Al4CuGe2Y (R-3m) by r2SCAN meta-GGA → volume 18.8 Å³/atom
a-Al30.4Mg14.3O45.9N9.4 by r2SCAN+rVV10 (remark: a learned potential made the glass) → harmonic heat capacity (500 K) 1.03 J/(g K), harmonic heat capacity (600 K) 1.09 J/(g K)
Cl6KMnPb (C2/c) by HSE06 hybrid DFT → sizes of the largest moments within atomic spheres (Mn) 3.74 μB
Mg2N3Ta, (100)-oriented slab, film thickness ca. 10 Å, Miller–Bravais indices {11-20} in the underlying hexagonal lattice by DFT-LDA → electron affinity 2.35 eV
chalcopyrite As2MgSi by phonons at Γ and the response to a field (r2SCAN+rVV10) → static permittivity, as AMSET was given it 10.8, polar phonon's effective energy 44 meV
MgGeO3 (P21/m) by r2SCAN+D3(BJ) (remark: without LO-TO splitting) → highest zone-center phonon frequency 878 cm-1; vs lab value: MgGeO3 (R-3): highest zone-centre phonon = 719 cm⁻¹ (powder, 293 K, Raman spectroscopy)
TiCu5Au6 (Immm) by r2SCAN meta-GGA → absorption of a small sphere in water (400 to 700 nm) 14 μm²/μm³, absorption of a small sphere in water (700 to 1350 nm) 3.7 μm²/μm³
Au2Ba8GaRh (Cmmm) by r2SCAN meta-GGA → field gradient Vzz (Rh) -1.60 ×10²¹ V/m², field gradient's asymmetry (Rh) 0.74, field gradient Vzz (Ga) -6.05 ×10²¹ V/m², field gradient's asymmetry (Ga) 1, quadrupole coupling size (Ga) 25.0 MHz, highest NQR line (Ga) 14.4 MHz
CoCu3O8Pt4 (R-3m) by PBEsol+DMFT → largest lasting moment of a d shell in the paramagnet 0.665 μB, largest instantaneous moment of a d shell 1.171 μB, mass enhancement of the quasiparticles 2.135
Ti2Ag3 (I4/mmm), at 5 GPa by HSEsol → net magnetic moment 0.44 μB/atom
CoTa2 (I4/mcm) by PBEsol+SOC → plasma energy 3.3 eV, root mean square Fermi speed 0.29 ×10⁶ m/s, states of both spins at Fermi level 0.78 per eV per atom, electron phonon coupling lambda 0.48, transport electron phonon coupling 0.49, phonon energy below which half of the transport coupling lies 14 meV
B2Ba2CaN4 (R-3m) by r2SCAN+rVV10 → density 4.31 g/cm³, energy above competing phases -1 meV/atom, cohesive energy 5.58 eV/atom